1. CaHfTi2O7 [P-1], O vacancy, site 2i at 0.07 0.22 0.79: DD-RSH-CAM (remark: further charges may be stable) transition level above valence band (+2/+1) 4.55 eV, transition level above valence band (+1/0) 5.25 eV, transition level below conduction band (+1/0) 0.60 eV
2. CsCrSb2S7 [C2], spins parallel: SCAN0 (remark: doubtful: the step to a band edge, which was taken from another method's bands, may not hold here) calculated band gap 3.04 eV
3. hexagonal CdTe [P63mc, hexagonal]: HSE06+D3 calculated least direct gap 1.72 eV, calculated band gap with spin-orbit coupling 1.42 eV, density 5.95 g/cm³, energy above competing phases 5 meV/atom; vs observed: density = 5.9 g/cm³ (wurtzite, 300 K); CdTe (P63mc): band gap = 1.47 eV (film, UV-Vis absorption)
4. YSc3P3 [P213, cubic]: r²SCAN volume 18.9 Å³ per atom
5. SiO2(001) (I-42d)/ZnGeAs2(100) interface: r²SCAN+rVV10 shortest distance across 1.79 Å
6. VRh3 [Pmmn, orthorhombic]: r²SCAN field gradient Vzz (V) 1.22 ×10²¹ V/m², field gradient's asymmetry (V) 0.35, quadrupole coupling size (V) 1.54 MHz, highest NQR line (V) 0.325 MHz
7. ScHf2Co [Cmcm]: r²SCAN electrons per atom (filled shells, Sc 3d) 1.8, band centre from the Fermi level (filled shells, Sc 3d) -1.39 eV, electrons per atom (filled shells, Hf 5d) 3.2, band centre from the Fermi level (filled shells, Hf 5d) -1.84 eV, electrons per atom (filled shells, Co 3d) 7.9, band centre from the Fermi level (filled shells, Co 3d) -1.98 eV
8. Cu6GaO8 [Fm-3m]: r²SCAN elastic constant (C11) 218 GPa, elastic constant (C12) 124 GPa, elastic constant (C44) 18.5 GPa
9. FeCoPt2 [I4/mmm, tetragonal]: r²SCAN + spin-orbit coupling magnetic anisotropy constant 9.88 MJ/m³, magnetic anisotropy energy 1.7 meV per magnetic atom, magnetic anisotropy field 20 T, magnetic hardness parameter 2.77, bound on the energy product 321 kJ/m³, spin magnetisation 1.27 T
10. Rb3TcO4 [I-42m, tetragonal], -2% uniaxial strain parallel to [100]: HSE06 electron effective mass 1.44 electron masses
11. BaUHfS6 [P-31c]: r²SCAN+rVV10 mean Bader charge (Ba) 1.58 e, mean Bader charge (U) 2.20 e, mean Bader charge (Hf) 2.24 e, mean Bader charge (S) -1.01 e
12. AgUBr6 [C2, monoclinic]: HSE06 calculated least direct gap 2.33 eV
13. BaPd5 [P6/mmm]: r²SCAN interband ε2 (0.5 eV) 35, interband ε2 (0.75 eV) 32, interband ε2 (1 eV) 28, interband ε2 (1.25 eV) 31, interband ε2 (1.5 eV) 30, interband ε2 (2 eV) 16
14. Sr2Au5Zn5 [Pmmm]: r²SCAN unscreened plasma energy of free electrons 6.12 eV, least unscreened plasma energy over polarisations 4.98 eV, lowest plasmon 8.32 eV, plasmonic quality −ε1/ε2 at 633 nm 1.3, sunlight absorbed by an opaque piece 23 %, daylight through a 10 nm film 37 %
15. Nb2TcOs(211) surface [Fm-3m, cubic]: r²SCAN surface energy 2.77 J/m²
16. Gd2InGe2 [P4/mbm, tetragonal]: r²SCAN nearest neighbours (Ge–Ge) 2.51 Å, nearest neighbours (In–Ge) 2.95 Å, nearest neighbours (Gd–Ge) 2.99 Å